DFT results

BaSe2 [C2/m, #12]
functional: DFT (PBEsol)
remark: doubtful: a label or description may not fit the structure that was computed
lattice parameter a: 6.350 angstrom
conventional-cell β: 113.7 degrees

ZnBeS2 [P-4m2, #115], under an applied pressure of 1.5 GPa
functional: DFT (PBEsol)
lattice parameter a: 3.564 angstrom
unit cell dimension c: 5.126 angstrom
ρ_calc: 3.533 g/cm³
average nearest-neighbor distance ⟨d_NN⟩: 2.156 angstrom
minimum distance from Zn to its nearest neighbors: 2.283 angstrom
longest center-to-vertex distance in the Zn coordination polyhedron: 2.283 angstrom

GeSi10C [P3m1, #156], (0001)-plane biaxial strain: -1%
functional: DFT (r2SCAN)
lattice parameter a: 3.714 angstrom
unit cell dimension c: 18.52 angstrom
ρ_calc: 2.743 g/cm³
average nearest-neighbor distance ⟨d_NN⟩: 2.235 angstrom
minimum distance from C to its nearest neighbors: 1.912 angstrom
longest center-to-vertex distance in the C coordination polyhedron: 1.912 angstrom

ordered CdSn0.5Ge0.5P1.5As0.5 [P1, #1]
functional: DFT (r2SCAN)
lattice parameter a: 5.882 angstrom
b lattice parameter: 5.915 angstrom
unit cell dimension c: 7.021 angstrom
ρ_calc: 4.918 g/cm³
average nearest-neighbor distance ⟨d_NN⟩: 2.432 angstrom

pyrite-type MnSe2 [Pa-3]
functional: DFT (r2SCAN)
lattice parameter a: 6.407 angstrom
measured: a = 6.43 Å (cubic)

In2Cu9Ge [P4/mmm, #123], (110)-plane biaxial strain: +1%
functional: DFT (r2SCAN)
lattice parameter a: 3.774 angstrom
unit cell dimension c: 11.36 angstrom
ρ_calc: 8.976 g/cm³
average nearest-neighbor distance ⟨d_NN⟩: 2.612 angstrom
minimum distance from In to its nearest neighbors: 2.644 angstrom
longest center-to-vertex distance in the In coordination polyhedron: 2.732 angstrom

AlMn3Cr2 [P4/mmm, #123], under an applied pressure of 10 GPa
functional: DFT (r2SCAN)
lattice parameter a: 2.776 angstrom
unit cell dimension c: 8.416 angstrom
ρ_calc: 7.571 g/cm³
average nearest-neighbor distance ⟨d_NN⟩: 2.370 angstrom
minimum distance from Al to its nearest neighbors: 2.494 angstrom
longest center-to-vertex distance in the Al coordination polyhedron: 2.785 angstrom

Y6Co2Zn [Immm]
functional: DFT (r2SCAN)
lattice parameter a: 9.277 angstrom
b lattice parameter: 9.631 angstrom
unit cell dimension c: 9.808 angstrom

SnAg2MgSe4 [I-42m, #121], (110)-plane biaxial strain: -1.5%
functional: hybrid DFT (HSE06)
lattice parameter a: 5.943 angstrom
unit cell dimension c: 12.30 angstrom
ρ_calc: 5.159 g/cm³
average nearest-neighbor distance ⟨d_NN⟩: 2.570 angstrom
minimum distance from Se to its nearest neighbors: 2.539 angstrom
longest center-to-vertex distance in the Se coordination polyhedron: 2.648 angstrom

VTa5CN5 [P3m1, #156]
functional: DFT (r2SCAN)
lattice parameter a: 2.930 angstrom
unit cell dimension c: 17.02 angstrom
ρ_calc: 13.62 g/cm³
average nearest-neighbor distance ⟨d_NN⟩: 2.191 angstrom

FeTaAs [Pnma, #62], molybdenum on the tantalum site, 1 in every 8 substituted
functional: DFT (r2SCAN)
lattice parameter a: 6.238 angstrom
b lattice parameter: 3.723 angstrom
unit cell dimension c: 7.026 angstrom
average distance from the dopant site to its 11 nearest neighbors: 2.761 angstrom
volumetric strain based on volume per atom: -0.475 %

In4P6S18 [P21/c, #14]
functional: vdW-DF3-opt2
lattice parameter a: 6.788 angstrom
b lattice parameter: 10.552 angstrom
unit cell dimension c: 18.253 angstrom
angle between the a and c axes: 107.52 degrees

TaMgN2 [I41/amd, #141], carbon on the nitrogen site, 1 in every 16 substituted
functional: DFT (r2SCAN)
lattice parameter a: 4.303 angstrom
unit cell dimension c: 8.857 angstrom
average distance from the dopant site to its 6 nearest neighbors: 2.149 angstrom
volumetric strain based on volume per atom: 0.854 %

Zr3O [R-3c], +2.25% uniaxial strain along [11-20]
functional: DFT (r2SCAN)
lattice parameter a: 5.651 angstrom
unit cell dimension c: 15.50 angstrom
ρ_calc: 6.630 g/cm³
average nearest-neighbor distance ⟨d_NN⟩: 2.264 angstrom
minimum distance from O to its nearest neighbors: 2.251 angstrom
longest center-to-vertex distance in the O coordination polyhedron: 2.297 angstrom
measured: unstrained Zr3O (R-3c): a = 5.63, c = 15.592 Å (diffraction)

GeBi2Te4 [R-3m, #166], zinc on the bismuth site, 1 in every 8 substituted
functional: r2SCAN+rVV10
lattice parameter a: 4.295 angstrom
unit cell dimension c: 41.97 angstrom
average distance from the dopant site to its 6 nearest neighbors: 3.298 angstrom
volumetric strain based on volume per atom: -1.814 %

NiCo3Fe4 [Pmmm, #47]
functional: DFT (PBEsol)
lattice parameter a: 2.864 angstrom
b lattice parameter: 3.921 angstrom
unit cell dimension c: 7.835 angstrom

Hf2GaN [R3m]
functional: DFT (r2SCAN)
lattice parameter a: 3.192 angstrom
unit cell dimension c: 20.98 angstrom
ρ_calc: 11.86 g/cm³
average nearest-neighbor distance ⟨d_NN⟩: 2.395 angstrom
shortest interatomic distance: 2.221 angstrom

ZnCdAl2Cl8 [P1]
functional: r2SCAN+D3(BJ)
lattice parameter a: 6.404 angstrom
b lattice parameter: 6.414 angstrom
unit cell dimension c: 9.079 angstrom
ρ_calc: 2.726 g/cm³
average nearest-neighbor distance ⟨d_NN⟩: 2.195 angstrom

ordered Mg0.5Zn0.375Cd0.125Se [C2, #5], uniaxial [001] strain of +4.5%
functional: hybrid DFT (HSE06)
lattice parameter a: 8.324 angstrom
b lattice parameter: 11.37 angstrom
unit cell dimension c: 8.695 angstrom
ρ_calc: 4.188 g/cm³
average nearest-neighbor distance ⟨d_NN⟩: 2.514 angstrom
minimum distance from Se to its nearest neighbors: 2.466 angstrom

YAG (Y3Al5O12) [Ia-3d]
functional: r2SCAN+D3
lattice parameter a: 11.976 angstrom
measured: a = 12.002 Å (garnet)

AuNaSe2 [P21/c, #14]
functional: DFT (r2SCAN)
lattice parameter a: 7.007 angstrom
b lattice parameter: 8.466 angstrom
unit cell dimension c: 6.780 angstrom
ρ_calc: 6.456 g/cm³
average nearest-neighbor distance ⟨d_NN⟩: 2.601 angstrom
conventional-cell β: 104.8 degrees
measured: a = 6.991, c = 6.724 Å (single crystal, 296 K, single-crystal X-ray diffraction, on the paper's own axes)

Zn2MgSrF8 [Cmmm, #65], (001)-plane biaxial strain: +0.8%
functional: DFT (r2SCAN)
lattice parameter a: 6.746 angstrom
b lattice parameter: 7.088 angstrom
unit cell dimension c: 6.607 angstrom
ρ_calc: 4.149 g/cm³
average nearest-neighbor distance ⟨d_NN⟩: 2.055 angstrom
minimum distance from Zn to its nearest neighbors: 1.980 angstrom

CeB4 [P4/mbm]
functional: r2SCANh
lattice parameter a: 7.228 angstrom
unit cell dimension c: 4.115 angstrom
measured: a = 7.208, c = 4.092 Å (UB4 type)

HfCu2As2 [P-3m1, #164]
functional: DFT (r2SCAN)
lattice parameter a: 3.920 angstrom
unit cell dimension c: 6.353 angstrom
ρ_calc: 8.945 g/cm³
average nearest-neighbor distance ⟨d_NN⟩: 2.470 angstrom

ordered Zr0.375Ti0.625Si [Pm, #6]
functional: DFT (r2SCAN)
lattice parameter a: 6.707 angstrom
b lattice parameter: 3.696 angstrom
unit cell dimension c: 10.26 angstrom
ρ_calc: 4.816 g/cm³
average nearest-neighbor distance ⟨d_NN⟩: 2.520 angstrom
conventional-cell β: 90.41 degrees

La8Pd2Se2S3O [C2/m], at 1.5 GPa
functional: DFT (r2SCAN)
lattice parameter a: 14.46 angstrom
b lattice parameter: 8.166 angstrom
unit cell dimension c: 8.355 angstrom
ρ_calc: 6.510 g/cm³
average nearest-neighbor distance ⟨d_NN⟩: 2.852 angstrom
minimum distance from Se to its nearest neighbors: 2.984 angstrom

IrAl2 [Fm-3m], -1% uniaxial strain along [111]
functional: DFT (r2SCAN)
lattice parameter a: 5.845 angstrom
ρ_calc: 8.191 g/cm³
average nearest-neighbor distance ⟨d_NN⟩: 2.521 angstrom
minimum distance from Al to its nearest neighbors: 2.521 angstrom
longest center-to-vertex distance in the Al coordination polyhedron: 2.534 angstrom
average transverse strain: 0.344 %

SnF4 [I4/mmm, #139]
functional: RPBE
remark: it relaxed far from the starting structure
lattice parameter a: 4.209 angstrom
unit cell dimension c: 10.880 angstrom
measured: a = 4.048, c = 7.93 Å (SnF4 type)

ZnLi2SiS4 [I-4, #82]
functional: DFT (r2SCAN)
lattice parameter a: 5.553 angstrom
unit cell dimension c: 10.04 angstrom
ρ_calc: 2.526 g/cm³
average nearest-neighbor distance ⟨d_NN⟩: 2.235 angstrom

FeAgI4 [C2, #5]
functional: DFT (PBEsol)
lattice parameter a: 8.661 angstrom
b lattice parameter: 11.55 angstrom
unit cell dimension c: 6.126 angstrom
ρ_calc: 5.129 g/cm³
average nearest-neighbor distance ⟨d_NN⟩: 2.563 angstrom
conventional-cell β: 134.8 degrees

AlAg4Au5 [P4/mmm, #123], thallium on the aluminum site, 1 in every 4 substituted
functional: DFT (r2SCAN)
lattice parameter a: 2.995 angstrom
unit cell dimension c: 19.41 angstrom
average distance from the dopant site to its 12 nearest neighbors: 2.902 angstrom
volumetric strain based on volume per atom: 1.754 %

Hg3Tl2Te4 [C2/c, #15]
functional: DFT (LDA)
lattice parameter a: 12.336 angstrom
b lattice parameter: 7.393 angstrom
unit cell dimension c: 13.309 angstrom
angle between the a and c axes: 118.23 degrees